Calculated properties

Formula  Space group  experimental value  Functional  Result
Rh2MgSi  Fm-3m  -  r2SCAN meta-GGA  formation energy from the elements -0.80 eV per atom
WSeS (tungsten sulfoselenide)  Cm  WSeS (P3m1): optical gap 1.89 eV (film, 1 layer, 4 K, reflectance contrast and photoluminescence)  HSE06 hybrid DFT  calculated energy gap 1.76 eV